First-principles data

* Ta₄AlC₃ MAX phase: PBE0 elastic stiffness coefficient c33 476 GPa, elastic stiffness coefficient c44 147 GPa, elastic stiffness coefficient c66 178 GPa
* phenacite (Be₂SiO₄): r2SCAN+D4 elastic stiffness coefficient c33 409 GPa, elastic stiffness coefficient c44 92.2 GPa, elastic stiffness coefficient c66 97.1 GPa; vs lab value: C33 = 391 GPa, C44 = 91.4 GPa (phenacite, single crystal, 298 K)